## InAl2NAs2 (I-4m2)
PET-OMat-S+D3(BJ) (machine-learned potential) results
VRH shear modulus G: 34.44 GPa
E_Hill: 91.21 GPa
elastic modulus C11: 149.5 GPa
elastic modulus C12: 60.15 GPa
elastic modulus C13: 70.65 GPa
elastic modulus C33: 93.69 GPa

## thortveitite (Sc2Si2O7) (C2/m)
PET-OMAD-S (machine-learned potential) results
VRH shear modulus G: 69.76 GPa
E_Hill: 183.3 GPa
VRH Poisson's ratio: 0.314
longitudinal wave velocity of the polycrystalline aggregate: 8.705 km/s
polycrystalline shear wave velocity: 4.534 km/s
θD from the mean sound velocity: 669.5 K
experiment: Young's modulus 229 GPa (beta (type C), ceramic, 300 K, nanoindentation)